Computed values

a hybrid's calculation of manganese's light (HSE06 ΔSCF on r2SCAN+U's structure, scaled to measurement) run on Ba₂ZnTeO₆ (R3̄m, #166) finished: E_em(Mn²⁺) = 1.706 eV
a hybrid's calculation of manganese's light (HSE06 ΔSCF on r2SCAN+U's structure, scaled to measurement) run on Ca₂BiVO₆ (calcium bismuth vanadium oxide) (Cmc2₁, #36) finished: E_em(Mn²⁺) = 1.86 eV
a hybrid's calculation of manganese's light (HSE06 ΔSCF on r2SCAN+U's structure, scaled to measurement) run on perovskite CaTiO₃ (Pnma, #62), ion: Mn2+, site: Ca finished: E_em(Mn²⁺) = 2.018 eV
a hybrid's calculation of manganese's light (HSE06 ΔSCF on r2SCAN+U's structure, scaled to measurement) run on CaTeO3 (P21) finished: E_em(Mn²⁺) = 1.674 eV